Calculated properties

compound; space group; theory; remark; result; observed
scheelite-type AgTcO4; I41/a; DFT-HSE06; -; "high-frequency dielectric constant 4.42; optical index n 2.10; birefringence δ 0.017; below-bandgap Fresnel reflectance 0.126; electronic dipole polarizability 10.3 Å³ per formula unit"; -
barium vanadium sulfide; Cc, monoclinic; DFT-HSE06; -; "high-frequency dielectric constant 6.50; optical index n 2.55; birefringence δ 0.366; below-bandgap Fresnel reflectance 0.190; electronic dipole polarizability 18.3 Å³ per formula unit"; -
Na6MnSe4; P63mc; r2SCAN+rVV10 and HSE06; -; "high-frequency dielectric constant 3.97; ε_ion 4.11; optical index n 1.99; birefringence δ 0.030; below-bandgap Fresnel reflectance 0.110; electronic dipole polarizability 31.8 Å³ per formula unit"; -
yttrium sesquichloride; C2/m, monoclinic; r2SCAN and r2SCAN+rVV10; -; "high-frequency dielectric constant 6.63; ε_ion 3.13; optical index n 2.57; birefringence δ 0.641; below-bandgap Fresnel reflectance 0.194; electronic dipole polarizability 19.9 Å³ per formula unit"; -
Li8GeO6; P6_3cm, hexagonal; DFT-r2SCAN; -; "high-frequency dielectric constant 2.76; ε_ion 4.42; optical index n 1.66; birefringence δ 0.006; below-bandgap Fresnel reflectance 0.062; electronic dipole polarizability 12.2 Å³ per formula unit"; -
MgCrF5; C2/c; DFT-HSE06; -; "high-frequency dielectric constant 2.18; optical index n 1.48; birefringence δ 0.017; below-bandgap Fresnel reflectance 0.037; electronic dipole polarizability 5.64 Å³ per formula unit"; -
BaSr2As4; Fdd2, orthorhombic; DFT-HSE06; -; "high-frequency dielectric constant 9.17; optical index n 3.03; birefringence δ 0.569; below-bandgap Fresnel reflectance 0.254; electronic dipole polarizability 36.4 Å³ per formula unit"; -
Cu3Ga2(SeO3)6; P2_1/c, monoclinic; r2SCAN and HSE06; -; "high-frequency dielectric constant 3.55; ε_ion 4.82; optical index n 1.89; birefringence δ 0.088; below-bandgap Fresnel reflectance 0.094; electronic dipole polarizability 41.8 Å³ per formula unit"; -
Rb2KMoF6; Fm-3m; r2SCAN+U and HSE06; has imaginary modes; "high-frequency dielectric constant 2.07; optical index n 1.44; birefringence δ 0.000; below-bandgap Fresnel reflectance 0.032; electronic dipole polarizability 11.8 Å³ per formula unit; highest polar longitudinal optical phonon frequency 544 cm^-1"; -
Ge3P4; P-43m, cubic; DFT-HSE06; -; "high-frequency dielectric constant 12.7; optical index n 3.56; birefringence δ 0.000; below-bandgap Fresnel reflectance 0.315; electronic dipole polarizability 27.1 Å³ per formula unit"; -
In2CrVO6; R3, rhombohedral; DFT-HSE06; -; "high-frequency dielectric constant 4.71; optical index n 2.17; birefringence δ 0.069; below-bandgap Fresnel reflectance 0.136; electronic dipole polarizability 14.8 Å³ per formula unit"; -
Ca4O3F2; C2/m, monoclinic; DFT-r2SCAN; -; "high-frequency dielectric constant 2.81; ε_ion 6.21; optical index n 1.68; birefringence δ 0.081; below-bandgap Fresnel reflectance 0.064; electronic dipole polarizability 12.4 Å³ per formula unit"; -
LiMnP3O9; P2_12_12_1, orthorhombic; r2SCAN+U and HSE06; -; "high-frequency dielectric constant 2.60; ε_ion 4.30; optical index n 1.61; birefringence δ 0.011; below-bandgap Fresnel reflectance 0.055; electronic dipole polarizability 13.4 Å³ per formula unit"; -
Zn2TiO4; Fd-3m; DFT-HSE06; -; "high-frequency dielectric constant 4.24; optical index n 2.06; birefringence δ 0.000; below-bandgap Fresnel reflectance 0.120; electronic dipole polarizability 9.31 Å³ per formula unit"; refractive index = 2.17 (at 589 nm)
Gd2WO6; P2_12_12_1, orthorhombic; r2SCAN and HSE06; -; "high-frequency dielectric constant 4.17; ε_ion 14.8; optical index n 2.04; birefringence δ 0.029; below-bandgap Fresnel reflectance 0.117; electronic dipole polarizability 14.8 Å³ per formula unit"; -
BaCaVO(PO4)2; P21/c; r2SCAN+U and HSE06; -; "high-frequency dielectric constant 2.98; ε_ion 7.18; optical index n 1.73; birefringence δ 0.024; below-bandgap Fresnel reflectance 0.071; electronic dipole polarizability 17.3 Å³ per formula unit"; -
SrPtGeO5; C2/c; DFT-HSE06; -; "high-frequency dielectric constant 4.70; optical index n 2.17; birefringence δ 0.127; below-bandgap Fresnel reflectance 0.136; electronic dipole polarizability 13.6 Å³ per formula unit"; -
BiGaV2O8; P-3m1; DFT-HSE06; -; "high-frequency dielectric constant 4.11; optical index n 2.03; birefringence δ 0.175; below-bandgap Fresnel reflectance 0.115; electronic dipole polarizability 20.1 Å³ per formula unit"; -
Ba2WMoO8; I-4; DFT-HSE06; -; "high-frequency dielectric constant 3.22; optical index n 1.79; birefringence δ 0.004; below-bandgap Fresnel reflectance 0.081; electronic dipole polarizability 20.5 Å³ per formula unit"; -
bismuth pyrotitanate; C2/m, monoclinic; DFT-r2SCAN; -; "high-frequency dielectric constant 5.05; ε_ion 19.6; optical index n 2.25; birefringence δ 0.101; below-bandgap Fresnel reflectance 0.147; electronic dipole polarizability 22.0 Å³ per formula unit"; -
tetragonal perovskite strontium zirconate; -; DFT-HSE06; -; "high-frequency dielectric constant 4.02; optical index n 2.01; birefringence δ 0.026; below-bandgap Fresnel reflectance 0.112; electronic dipole polarizability 8.34 Å³ per formula unit"; -
Bi4Ti3O12; Pc; DFT-r2SCAN; -; "high-frequency dielectric constant 6.25; ε_ion 77.6; optical index n 2.50; birefringence δ 0.099; below-bandgap Fresnel reflectance 0.184; electronic dipole polarizability 37.2 Å³ per formula unit"; Bi4Ti3O12 (phase not stated): refractive index = 2.59 (single crystal)
BaCdPF; P4/nmm, tetragonal; DFT-HSE06; -; "high-frequency dielectric constant 6.28; optical index n 2.51; birefringence δ 0.560; below-bandgap Fresnel reflectance 0.184; electronic dipole polarizability 13.7 Å³ per formula unit"; -
Li2GeF6; P42/mnm; r2SCAN0; -; "high-frequency dielectric constant 1.98; min. optical phonon freq. (Γ point) 74 cm^-1; highest zone-centre vibrational frequency including the LO shift 714 cm^-1"; -
dittmarite-type NH4NiPO4·H2O; -; r2SCAN+U+rVV10 and HSE06; -; "high-frequency dielectric constant 2.66; optical index n 1.63; birefringence δ 0.053; below-bandgap Fresnel reflectance 0.057; electronic dipole polarizability 9.66 Å³ per formula unit; highest polar longitudinal optical phonon frequency 3584 cm^-1"; -
CdTiO3; Pmc21; DFT-HSE06; -; "high-frequency dielectric constant 5.52; optical index n 2.35; birefringence δ 0.031; below-bandgap Fresnel reflectance 0.162; electronic dipole polarizability 7.91 Å³ per formula unit"; -
scheelite-type gadolinium vanadate; -; r2SCAN and HSE06; -; "high-frequency dielectric constant 4.40; ε_ion 11.4; optical index n 2.10; birefringence δ 0.081; below-bandgap Fresnel reflectance 0.126; electronic dipole polarizability 9.27 Å³ per formula unit"; -
bixbyite indium oxide; -; DFT-HSE06; -; high-frequency dielectric constant 4.02; electronic permittivity = 4.5
K3AlO3; C2/m, monoclinic; DFT-r2SCAN; -; "high-frequency dielectric constant 2.60; ε_ion 5.25; optical index n 1.61; birefringence δ 0.022; below-bandgap Fresnel reflectance 0.055; electronic dipole polarizability 9.96 Å³ per formula unit"; -
α-VTeO4; P2_1/c, monoclinic; DFT-HSE06; -; "high-frequency dielectric constant 4.47; optical index n 2.12; birefringence δ 0.127; below-bandgap Fresnel reflectance 0.128; electronic dipole polarizability 9.94 Å³ per formula unit"; -
lanthanum gallium garnet; Ia-3d, cubic; DFT-HSE06; -; "high-frequency dielectric constant 3.77; optical index n 1.94; birefringence δ 0.000; below-bandgap Fresnel reflectance 0.103; electronic dipole polarizability 29.1 Å³ per formula unit"; -
wolframite-type magnesium molybdate; -; DFT-HSE06; -; "high-frequency dielectric constant 4.24; optical index n 2.06; birefringence δ 0.231; below-bandgap Fresnel reflectance 0.120; electronic dipole polarizability 8.10 Å³ per formula unit"; MgMoO4 (C2/m): refractive index = 1.83 (powder, at 589 nm, middle principal value, grain immersion in white light)